## NaVO3 in Cm
DFT-r2SCAN results
net moment: 0.0 μB/atom

## Mn4GeS8 in F222
DFT-r2SCAN results
volume: 20 Å³/atom

## NaCl-type SSc, +1% biaxial strain in the (111) plane
DFT-PBEsol results
resistivity times mean free path, ρλ (in the basal plane): 8.693 10⁻¹⁶ Ω m²
resistivity times mean free path, ρλ (along c): 8.630 10⁻¹⁶ Ω m²
energy relative to the unstrained cell: 1.755 meV/atom
mean in-plane stress, positive in tension: 1.559 GPa

## F5K in I4/mmm
vdW-DF3-opt2 results
energy of formation: -1.1 eV/atom

## LiYS2 in P-3m1
r2SCAN, averaged at 300 K results
mean hole mass: 0.80 mₑ

## rock-salt CHf, +1.5% shear strain between [001] and [110]
DFT-PBE results
remark: without LO-TO splitting
top optical phonon: 431 cm-1

## Li2O2 in P-6m2
G₀W₀@HSE06 results
least direct gap by G0W0 from HSE06: 6.90 eV
excess of the least direct gap over the band gap by G0W0 from HSE06: 0.61 eV
experimental value: Li2O2 (P63/mmc): optical gap 3.0 eV (powder, 295 K, UV/Vis diffuse reflectance)

## AlBPSb in P3m1, +1.6% uniaxial strain along [0001]
DFT-PBEsol results
shear modulus (Hill average): 58.55 GPa
Young's modulus (Hill average): 143.0 GPa
elastic constant C11: 179.6 GPa
elastic constant C12: 46.66 GPa
elastic constant C13: 27.19 GPa